First-principles data

Within r2SCAN+U, MnCr2SbO8 in Cmmm is found to have an electrons per atom (filled shells, Sb 5p) of 1.0, a band centre from the Fermi level (filled shells, Sb 5p) of -5.90 eV, an electrons per atom (filled shells, O 2p) of 5.0 and a band centre from the Fermi level (filled shells, O 2p) of -3.79 eV.
Cu3Au-type MnPd3 was studied in DFT-PBEsol, where its plasma energy (carriers by spin, each) equals 2.8 eV, its states at Fermi level (carriers by spin, each) equals 0.49 per eV per atom, its electron phonon coupling lambda (carriers by spin, each) equals 0.24 and its transport electron phonon coupling (carriers by spin, each) equals 0.25.
KAu4In6 in P-6m2 was studied in DFT-r2SCAN, where its width of hyperbolic range equals 0.00 eV and its mean interband ε2 from 800 to 2500 nm equals 73.
Within DFT-HSE06, MgZnO2 in R-3m is found to have a static dielectric constant of 15.9.
Within optPBE-vdW, Y substituting for Hf in HfCuGe2 in P4/nmm (1 in 8) (remark: doubtful: it includes the strain energy of another functional's geometry) is found to have a substitution energy of -0.22 eV.
YSnF7 in P21 was studied in DFT-r2SCAN, where its field gradient Vzz (Y) equals 4.85 ×10²¹ V/m², its field gradient's asymmetry (Y) equals 0.66, its field gradient Vzz (Sn) equals -2.44 ×10²¹ V/m² and its field gradient's asymmetry (Sn) equals 0.81.
KSr2NbO5 in Immm was studied in DFT-r2SCAN, where its electrons per atom (filled shells, K 3p) equals 6.0, its band centre from the valence band top (filled shells, K 3p) equals -12.40 eV, its electrons per atom (filled shells, Nb 4d) equals 2.5, its band centre from the valence band top (filled shells, Nb 4d) equals -3.30 eV, its electrons per atom (filled shells, O 2p) equals 5.1 and its band centre from the valence band top (filled shells, O 2p) equals -1.69 eV.
Ni5Al in P4/mmm was studied in PET-OMat-S (machine-learned potential), where its volume equals 11.2 Å³/atom.
Within DFT-r2SCAN, HfZrCo4Si2 in P4/mmm is found to have a computed band gap of 0.00 eV.
Mn2Pt6B in Fm-3m was studied in DFT-r2SCAN, where its sizes of spin moments (with spin-orbit coupling, Mn) equals 4.30 μB and its net spin moment (with spin-orbit coupling) equals 9.47 μB per formula unit.
MnNiRuSn in F-43m was studied in DFT-r2SCAN, where its magnetisation equals 1.01 T and its spin polarisation at Fermi level equals 89 %. Measurements on MnNiRuSn (alloy, L2_1-type with Ni/Ru disorder on 4c/4d, Fm-3m) find a saturation moment per atom of 0.4425 μB (3 K, SQUID magnetisation).
Within r2SCAN+rVV10, Fm-3m VN(100) on Fm-3m Cu(100), fit 2 is found to have a work of separation of 1.78 J/m², a shortest distance across of 2.05 Å and a contact potential of -0.761 eV.
Within DFT-r2SCAN, Dy2CoGe2 (001) in C2/m (Dy termination above Ge) (remark: 4f moments left out) is found to have a moment within spheres of topmost atoms (Co) of 1.26 μB.
I-42d SiO2 (100)/R-3c IrF3 (10-14), lattice match 3 was studied in r2SCAN+rVV10, where its shortest distance across equals 1.62 Å.
Electrons in Ag2SiSe3 in P21/c was studied in r2SCAN + spin-orbit coupling, where its Seebeck coefficient at 900 K (doping 1e+18 per cm³) equals -423 μV/K, its Seebeck coefficient at 900 K (doping 1e+19 per cm³) equals -234 μV/K and its Seebeck coefficient at 900 K (doping 1e+20 per cm³) equals -97 μV/K.
CoNi8Rh4 in C2/m was studied in DFT-r2SCAN, where its shear modulus equals 102 GPa, its Young's modulus equals 265 GPa, its Poisson ratio equals 0.30, its density equals 10.2 g/cm³, its hydrostatic bulk modulus equals 223 GPa and its universal anisotropy index equals 0.93.
MgHgTe2 in R3m was studied in DD-r2SCANH with spin-orbit coupling, where its excess of the least direct gap over the band gap by DD-r2SCANH equals 0.00 eV.
Within DFT-r2SCAN, cesium hexafluoroosmate(IV) in P-3m1 is found to have a mean Bader charge (Cs) of 0.94 e, a mean Bader charge (Os) of 2.32 e and a mean Bader charge (F) of -0.70 e.
The Ag_i^× defect in Ca2Ag3AlSn4 in P-4m2 (30-atom cell) was studied in DFT-r2SCAN, where its density of states within about 0.4 eV of the Fermi level equals 0.204 states/eV per atom.
BaSrTi2O6 in P4/mmm was studied in DFT-r2SCAN, where its nearest neighbours (Ti–O) equals 1.93 Å, its nearest neighbours (Sr–O) equals 2.75 Å and its nearest neighbours (Ba–O) equals 2.79 Å.
The (01-15) surface of GaSbPo2 in R-3m was studied in r2SCAN+D4, where its work function equals 4.09 eV.
The Si_Ge defect in tantalum digermanide in P3212 (1 in 18) was studied in r2SCAN+SOC, where its density of states within about 0.4 eV of the Fermi level equals 0.298 states/eV per atom.
Within DFT-r2SCAN, CaNi5Sb3 in Cmcm is found to have an absorption of a small sphere in water (400 to 700 nm) of 25 μm²/μm³ and an absorption of a small sphere in water (700 to 1350 nm) of 6.1 μm²/μm³.
Within DFT-r2SCAN, Ba4EuPt3O12 in C2/m is found to have a plasma frequency of 0.59 eV, a rms Fermi velocity of 0.88 ×10⁵ m/s, a resistivity times mean free path of 132 ×10⁻¹⁶ Ω m², a lowest plasma frequency of 0.51 eV, a highest plasma frequency of 0.66 eV and a resistivity times mean free path along best axis of 117 ×10⁻¹⁶ Ω m².